When ZrTaVO6 (space group P42nm) (at 600 K) is calculated with r²SCAN+U, the phonon thermal conductivity in the a direction inside one 100 nm grain is 3.2 W/(m K), the phonon thermal conductivity in the b direction inside one 100 nm grain is 3.2 W/(m K) and the lattice thermal conductivity κ_L of an individual 100 nm crystallite along the c axis is 2.8 W/(m K).
We ran r2SCAN on Zr6Ni16Ge7 (space group Fm-3m) and found that its bulk modulus K is 190 GPa.
We ran r²SCAN+rVV10 on NdSmGeI2 (space group P3m1) (remark: 4f levels left out) and found that its energy above the convex hull is 3 meV per atom, its density is 5.94 g/cm³ and its energy of formation including the spin-orbit interaction is -1.432 eV atom⁻¹.
We ran r2SCAN on Ca2FeRhSn4 (space group Amm2) and found that its V/N is 22.5 A^3/atom.
When WCoB (space group Pnma) is calculated with HSE06 with spin–orbit coupling, the intrinsic c-axis conductivity per unit relaxation time (σ_c/τ) at room temperature is 72 ×10¹⁸ per Ω m s, the intrinsic c-axis conductivity per unit relaxation time (σ_c/τ) at T = 600 K is 73 ×10¹⁸ per Ω m s and the intrinsic c-axis conductivity per unit relaxation time (σ_c/τ) at T = 900 K is 75 ×10¹⁸ per Ω m s.
When Ag4HClBr2 (space group P2/m) is calculated with SevenNet-0 (machine-learned potential), the lowest ω_opt(Γ) (< 0 if imaginary) is -52.11 cm^-1.
When La5Sb3Br (space group P63/mcm) is calculated with r²SCAN+rVV10 (remark: metallic, and in good metals electrons carry most of the heat), the r²SCAN Wiedemann-Franz electronic thermal conductivity κ_el at room temperature is 9.4 W/(m K), the bulk-to-shear modulus ratio is 1.67, the longitudinal speed of sound is 4.04 km/s, the shear-wave speed c_s is 2.33 km/s, the average sound velocity is 2.59 km/s, the θ_D is 247 K and the κ_ph,min is 0.50 W/(m K).
When CeAu4Zn2 (space group I4/mmm) is calculated with r2SCAN, the nearest-neighbour Zn–Zn distance is 2.67 Å, the nearest-neighbour Au–Au distance is 2.78 Å and the minimum cerium–gold bond distance d_min is 2.99 Å.
We ran HSE06 on C8H12ClNO2 (space group Cc) and found that its calculated bandgap is 4.12 eV.
As measured, Co2FeGe (Fm-3m) has an ordered moment of 2.56 μB (for Fe, 5 K, powder neutron diffraction). We ran B3LYP on full-Heusler Co2FeGe and found that its spin moment at the Co site is 1.57 μB and its spin moment at the Fe site is 3.23 μB.
We ran r2SCAN on TiSe (space group P63/mmc) (+1% uniaxial strain along [0001], other dimensions held) and found that its lowest ω_opt(Γ) (< 0 if imaginary) is 166.9 cm^-1.
In the lab, HfSiO4 (amorphous) shows a band gap of 6.0 eV. When HfSiO4 (space group F-43m) is calculated with SCAN, the calculated bandgap is 5.33 eV.